Simulation summary

Task: estimate the DFT-HSE06 result for ZnCa3O (No. 221) (under biaxial strain of -2% in the (110) plane).
Answer: cell volume per atom 22.1 A^3/atom

Q: What does r2SCAN with HSE06 band edges give for a vacancy on the Zn sublattice (V_{Zn}) in ZnS (No. 156) (Wyck. 1b, frac. coords. 1/3 2/3 0.13)?
A: The zero-phonon energy for electron capture at a centre of charge -1 is 2.07 eV, the Franck–Condon shift for electron capture at charge -1 is 0.40 eV, the average phonon energy ⟨ħω⟩ for electron trapping at a defect of charge -1 is 29 meV, the HR factor S, lower limit (e⁻ capture, charge state -1) is 13.6, the classical ΔEb for nonradiative electron capture at charge -1 is 1.76 eV and the Eem (radiative e⁻ capture, initial charge -1) is 1.67 eV.

Q: What does DFT-HSE06 give for ScCu2KB2S6 (No. 176)?
A: The total (electronic + ionic) dielectric constant is 8.0.

Q: What does DFT-HSE06 give for C15 Rh2La (No. 227)?
A: The cell volume per atom is 18.4 A^3/atom.
In the lab, it shows a volume of 18.63 Å³/atom (diffraction).

Q: What does OFR2 give for tetragonal Heusler SnFeRh2?
A: The enthalpy of formation is -0.29 eV/atom.

Task: estimate the r2SCAN shifted to the HSE06 gap result for CeCsF5 (No. 14).
Answer: photon energy at which the direct absorption coefficient reaches 1 μm⁻¹ 4.61 eV, calculated absorption onset relative to the band gap 0.09 eV, photon energy at which the direct absorption coefficient reaches 10 μm⁻¹ 4.71 eV, α_dir(589 nm) 0.00 per μm and maximum theoretical PV efficiency for a 0.5-micrometer-thick absorber (direct absorption only) 0.0 %

Task: estimate the DFT-r2SCAN result for In2NiCoLa6 (No. 2).
Answer: density of states at the Fermi level 0.79 per eV per atom

Q: What does DFT-r2SCAN give for Al2Ga9Zn (No. 123)?
A: The cell volume per atom is 17.5 A^3/atom.

Task: estimate the r2SCAN+rVV10 result for Cs2PaI4Cl2 (C2/m).
Answer: enthalpy of formation -1.81 eV/atom

Q: What does DFT-r2SCAN give for the Sn9Ga2Dy5 (105) surface (No. 71)?
A: The E_vac − EF is 4.12 eV.

Task: estimate the r2SCAN+rVV10 result for beta-pyrochlore W2CsO6.
Answer: cell volume per atom 15.2 A^3/atom

Task: estimate the PBEsol+DMFT result for Gd substituting for La (18-fold site) in LaCo4B (P6/mmm) (1 in 6).
Answer: maximum long-time d-shell magnetic moment in the paramagnetic phase 1.098 Bohr magnetons and maximum equal-time d-shell moment 1.682 Bohr magnetons